Computed values

- Ta4C2AsP (P-6m2, No. 187): DFT-r2SCAN field gradient Vzz (C) 0.22 ×10²¹ V/m², field gradient's asymmetry (C) 0.00, field gradient Vzz (As) -1.68 ×10²¹ V/m², field gradient's asymmetry (As) 0.00, quadrupole coupling size (As) 12.6 MHz, highest NQR line (As) 6.30 MHz
- Ba4BiPO (I4mm): r2SCAN+rVV10 and r2SCAN largest longitudinal e 0.23 C/m², largest longitudinal d 4.5 pC/N, largest shear d 5.2 pC/N, size of hydrostatic d 1.4 pC/N, largest longitudinal g 31.1 mV m/N, largest thickness coupling k2 0.5 %
- V4GaAsN2 (P-6m2, No. 187): DFT-r2SCAN log moment slope with log volume 6.13, hydrostatic bulk modulus 151 GPa
- Ti2GaC (R3m, No. 160): DFT-PBEsol density of states within about 0.2 eV of the Fermi level 0.322 states/eV per atom, mean Fermi velocity 4.468 10⁵ m/s, shear modulus (Hill average) 111.3 GPa, Young's modulus (Hill average) 267.3 GPa, elastic constant C11 318.9 GPa, elastic constant C12 75.99 GPa
- C18H12ClN5 (P-1, No. 2): r2SCAN+rVV10 mean electron mass 4.00 electron masses
- 4H-BaCrO3 (P63/mmc, No. 194), neutral Va_O (site 2 of 2), calculated in a cell of 40 atoms: DFT-PBEsol (remark: not the ground state) density of states within about 0.4 eV of the Fermi level 0.441 states/eV per atom, spin polarisation near the Fermi level 90.66 %, net spin moment of the cell 17.96 μB, largest spin moment on one atom 1.927 μB
- PbRe2O6 (R-3m, No. 166): DFT-r2SCAN volume 13.0 Å³ per atom
- β-silver gallate: DFT-r2SCAN mean Bader charge (Ag) 0.62 e, mean Bader charge (Ga) 1.94 e, mean Bader charge (O) -1.28 e
- SrBiBSe4 (C2/m, No. 12): r2SCAN+rVV10 volume 26.6 Å³ per atom
- Pr2Al2Ge(110) surface (Immm, No. 71): DFT-r2SCAN work function 3.74 eV
- Sc5Cr (Cmmm, No. 65): AM05 (remark: not the ground state; doubtful: it includes the strain energy of another functional's geometry) energy of formation 0.18 eV per atom
- forsterite (dimagnesium silicate): DFT-PBEsol volume 10.4 Å³ per atom [expt.: volume 10.37 Å³/atom (diffraction)]
- K3(CO3)F(11-20) surface (R-3c, No. 167), 2 K termination above O: DFT-r2SCAN outer atoms move out from slab middle (K) -0.21 Å
- AuInI4 (I-4, No. 82): r2SCAN+rVV10 mass that the first step gives off as I 15.5 %
- monoclinic ZrO2 (P21/c), Nb on Zr's site next to a vacancy of Zr: DFT-r2SCAN (remark: the host may rearrange around Nb_Zr–v_Zr(0); the host may rearrange around v_Zr(-1); v_Zr can rearrange into a lower defect) binding energy (positive if they attract) (Nb_Zr(+1) + v_Zr(-1) → Nb_Zr–v_Zr(0)) 0.53 eV
- Sn2TeS6 (P-31m, No. 162), CB electrons: HSE06 + spin-orbit coupling highest power factor over relaxation time (300 K) 20 ×10¹⁰ W/(m K² s), highest power factor over relaxation time (600 K) 53 ×10¹⁰ W/(m K² s), highest power factor over relaxation time (900 K) 81 ×10¹⁰ W/(m K² s)
- HfFeIr4Zn2 (P4/mmm, No. 123): r2SCAN + spin-orbit coupling magnetic anisotropy constant -4.69 MJ/m³, magnetic anisotropy energy -3.4 meV per magnetic atom, spin magnetisation 0.43 T
- Fr3TiTe3 (C2/m, No. 12): r2SCAN+rVV10 energy above hull 0.0 meV/atom, density 5.63 g/cm³, formation energy with spin-orbit coupling -1.130 eV/atom
- K3Rb3H4Cl2 (C2, No. 5): DFT-HSE06 mean distance from the Cl site to its 6 nearest neighbours 3.163 Å
- Mn3PtAs (P-4m2, No. 115): DFT-PBEsol volume 17.6 Å³ per atom
- Sr3PtO6 (R-3, No. 148): DFT-r2SCAN states at the Fermi level per eV per atom of its element (Sr 4d) 0.13, states at the Fermi level per eV per atom of its element (Pt 5d) 2.10, states at the Fermi level per eV per atom of its element (O 2p) 0.57
- C8H6ClN3O (P-1, No. 2): DFT-HSE06 computed band gap 4.29 eV
- CsDyZnSe3 (Cmcm), at 600 K: r2SCAN+rVV10 frequency below which heat is carried (50%) 39 cm-1, frequency below which heat is carried (90%) 105 cm-1
- ScPt2Zn4 (P42/mnm): DFT-r2SCAN field gradient Vzz (Sc) 2.63 ×10²¹ V/m², field gradient's asymmetry (Sc) 0.33, quadrupole coupling size (Sc) 14.0 MHz, highest NQR line (Sc) 2.96 MHz, field gradient Vzz (Zn) 5.75 ×10²¹ V/m², field gradient's asymmetry (Zn) 0.20
- La2Au3Ge (Pmm2): DFT-r2SCAN field gradient Vzz (Ge) 3.84 ×10²¹ V/m², field gradient's asymmetry (Ge) 0.61, quadrupole coupling size (Ge) 18.2 MHz, highest NQR line (Ge) 2.94 MHz
- PdNb2S6 (C2/m), -1.2% biaxial strain in the (010) plane: vdW-DF2 volume 21.4 Å³ per atom
- Pt5Al (C2/m, No. 12): DFT-PBEsol energy of formation -0.43 eV per atom
- BaCaMgAsP (Cmc21, No. 36): r2SCAN and r2SCAN+rVV10 static permittivity 16.1
- niobium monoarsenide (I41md, No. 109), p-type carriers: r2SCAN + spin-orbit coupling (remark: The undoped crystal's own electrons and holes change the coefficient by 10 μV/K or more up to 10²⁰ per cm³ at 300 K, up to 10²⁰ at 600 K and up to 10²¹ at 900 K, and the second set's often at heavier doping and lower temperature too. Those values, of which some even have their sign reversed, hang on the overlap, and on giving electrons and holes the same relaxation time. r2SCAN can close a real gap. HSE06 gives these bands no gap) Seebeck coefficient at 600 K (doping 1e+18 per cm³) -8 μV/K, Seebeck coefficient at 600 K (doping 1e+19 per cm³) -5 μV/K, Seebeck coefficient at 600 K (doping 1e+20 per cm³) 28 μV/K, Seebeck coefficient at 600 K (doping 1e+21 per cm³) 59 μV/K
- Tl2Ac2PaS6 (C2/m, No. 12): DFT-HSE06 computed band gap 2.26 eV
- amorphous Nb11.6La11.3Zr10.3O66.7: r2SCAN+rVV10 (remark: a learned potential made the glass; this method failed its lab check; its conductivities tend to be low) Allen-Feldman thermal conductivity at 300 K 0.790 W/(m K), thermal diffusivity at 300 K 0.345 mm²/s
- Hg2SeS (P-4m2, No. 115): DFT-r2SCAN volume 27.8 Å³ per atom